Formula; Symmetry; Case; experimental value; Method; Remark; Result
MoO3; R-3c; -; MoO3 (Pnma): formation enthalpy = -180 kcal/mol; r2SCAN; -; ΔEf -2.0 eV per atom
CdGa₄As₄Se; R3m; -; -; HSE06+SOC; -; "thermoelectric power of the undoped crystal parallel to the a axis at 600 K -628 μV K⁻¹; thermoelectric power of the undoped crystal parallel to the a axis at 900 K -443 μV K⁻¹; intrinsic Scc(600 K) -862 μV K⁻¹; intrinsic Scc(900 K) -560 μV K⁻¹"
HgMg7S6Se2; P3m1; -; -; PET-MAD-S 1.6 (machine-learned potential); -; ΔEf -1.4 eV per atom
amorphous Ta₂₈.₅₇O₇₁.₄₃; -; interstitial Br (Brᵢ), mean over sites; -; r2SCAN; "the same calculation in HSE06 failed its lab check; a learned potential made the glass"; "transition level ε(+1/0) measured from the VBM 1.90 eV; transition level ε(0/-1) measured from the VBM 1.20 eV; transition level ε(+1/-1) measured from the VBM 1.55 eV"
Ag2Al2Se3S; C2; -; -; r2SCAN; signs depend on the cell's orientation; "d34 coefficient 7.0 pC/N; d36 coefficient 6.8 pC/N"
CoCr₄Te₈; P3̄m1; -; -; r2SCAN; -; cobalt site moment 0.69 μB
MoCr4In; F-43m; -; -; r2SCAN+rVV10; -; density of states within about 0.2 eV of the Fermi energy 0.588 states/eV per atom
NpCuNO; P4/nmm; -; -; rMS-RPBEl; -; magnetic moment per atom 0.8 μ_B/atom
La₁₂Co₆In; Im3̄; -; -; r2SCAN+SOC; -; "magnetocrystalline anisotropy K 0.073 MJ/m³; MCA energy 0.040 meV per magnetic atom"
BeZn₃Se₂Te₂; Pmm2; -; -; HSE06; -; calculated Eg^dir 2.348 eV
BaAg4Se3; Cmcm; -; -; strained cells' stresses (r2SCAN+rVV10); -; longitudinal modulus used as AMSET input 71 GPa
ZrS₂ (0001) (P3̄m1) on GeSe (100) (Pnma); -; -; -; r2SCAN+rVV10; -; "separation work 0.33 J m⁻²; smallest cross-interface atomic separation 3.23 Å; interface dipole potential 0.73 eV"
(100)-oriented Nb₂Au surface; P4/nmm; 6.7 Å film; -; MACE-MPA-0 (machine-learned potential); -; surface energy γ 1.9 J m⁻²
(H₃O)Sc(H₅O₂)F₅·2H₂O; Pc; -; -; r2SCAN+rVV10; -; "mean Bader atomic volume of scandium 8.0 Å^3; mean Bader atomic volume of oxygen 18.9 Å^3; mean Bader atomic volume of hydrogen 1.5 Å^3; mean Bader atomic volume of fluorine 16.4 Å^3"
NbRh₂; Cmmm; -; -; r2SCAN; -; "mean Bader atomic volume of niobium 12.7 Å^3; mean Bader atomic volume of rhodium 16.0 Å^3"
InGa₂MoO₆; C2/c; at 600 K; -; r2SCAN+U; -; "lattice heat conductivity 9.5 W/(m·K); κL (isotopically pure) 9.5 W/(m·K); lattice thermal conductivity including grain-boundary scattering (100 nm grains) 5.5 W/(m·K); lattice contribution to the thermal diffusivity 3.0 mm²/s; constant-volume heat capacity 3.15 MJ/(m³ K); anharmonic linewidth/frequency (heat-capacity-weighted, %) 1.8"
MgNi₂F₆; P3̄1m; at 300 K; -; r2SCAN+U; -; "median free path ℓ of the phonons that carry heat 23 nm; median velocity of the phonons responsible for heat conduction 2.9 km/s; τ_median of heat-conducting phonons 6.8 ps"
lead metastannate; C2/m; -; PbSnO3 (Fd-3m): band gap = 2.8 eV (powder, UV-vis diffuse reflectance); r2SCANh+SOC; -; calculated Eg^dir 3.075 eV
HfFeNiSi₂; I4̄m2; -2.4% uniaxial strain along [001], other dimensions held; -; PET-OMat-S (machine-learned potential); -; "energy difference ΔE with respect to the unstrained lattice 7.514 meV atom⁻¹; σ (uniaxial, tension positive) -7.642 GPa"
YNiRu2B; P4/mmm; -; -; r2SCAN; -; "Fermi-level DOS projected onto Y 4d orbitals (per eV per Y atom) 0.11; Fermi-level DOS projected onto Ni 3d orbitals (per eV per Ni atom) 0.72; Fermi-level DOS projected onto Ru 4d orbitals (per eV per Ru atom) 1.11; Fermi-level DOS projected onto B 2p orbitals (per eV per B atom) 0.055"
CuFeCr₄Se₄S₄; F4̄3m; at 300 K; -; r2SCAN; -; "frequency at 50% cumulative lattice thermal conductivity for 100 nm grains 61 cm⁻¹; frequency at 90% cumulative lattice thermal conductivity for 100 nm grains 122 cm⁻¹"
SrAg₂F₄; I4/mmm; -; -; r2SCAN; -; "modulus of rigidity (G) 12 GPa; E 35 GPa"
ZnSc₂O₄ spinel; -; -; -; r2SCAN; -; "electronic part of the relative permittivity (εel) 4.15; ionic dielectric constant 11.3; refractive index (RI) 2.04; double refraction 0.000; below-gap reflectance 0.117; electronic polarisability 10.2 Å³ per formula unit"
(110)-oriented MnRhPtAl surface; F4̄3m; 6.4 Å film; -; PBEsol; -; work function φ 4.8 eV
HfFe₄Si₂; Pnnm; -; -; r2SCAN; -; ΔEf -0.4 eV per atom
Ca3LaGa2; Pmc21; -; -; r2SCAN; -; density of states at the Fermi level 0.85 per eV per atom
TaIr; P4/nmm; -; -; HSE06; -; "density of states within about 0.2 eV of the Fermi energy 0.624 states/eV per atom; mean magnitude of the group velocity on the Fermi surface 5.507 10⁵ m/s"
mercury(II) sulfide; Fm3̄m; on the lattice of PbS; unstrained HgS (P3221): band gap = 2.0 eV; HISS; -; calculated bandgap 0.0 eV
BaMg₂Pb₂; P4/nmm; electrons in the conduction band; -; r2SCAN+SOC; The undoped crystal's own electrons and holes change the coefficient by 10 μV/K or more up to 10²⁰ per cm³ at 300 K, up to 10²¹ at 600 K and up to 10²¹ at 900 K, and the second set's often at heavier doping and lower temperature too. Those values hang on the overlap, and on giving electrons and holes the same relaxation time. r2SCAN can close a real gap. HSE06 gives these bands no gap; "Seebeck coefficient α for a doping density of 1e+18/cm³ at 600 K -36 μV K⁻¹; Seebeck coefficient α for a doping density of 1e+19/cm³ at 600 K -36 μV K⁻¹; Seebeck coefficient α for a doping density of 1e+20/cm³ at 600 K -32 μV K⁻¹; Seebeck coefficient α for a doping density of 1e+21/cm³ at 600 K -7 μV K⁻¹"
Ti₆Cr₆SnGe₅; P2₁/m; -; -; r2SCAN; -; "site magnetic moment (max.) 2.83 μB; magnetic polarization J 0.00 T; modulus of the electron spin polarization P(EF) 0.00 %"
(111̄)-oriented Na₃Zn₂SbO₆ surface; C2/m; -; -; r2SCAN; -; surface energy γ 0.9 J m⁻²
Ni₃AuZn₂; P4/mmm; -; -; r2SCAN; -; "EFG Vzz (Zn) 0.37 ×10²¹ V/m²; Zn quadrupolar asymmetry parameter ηQ 0.00; absolute value of eQV_zz/h at the zinc nucleus 1.10 MHz; highest-frequency Zn NQR line 0.329 MHz"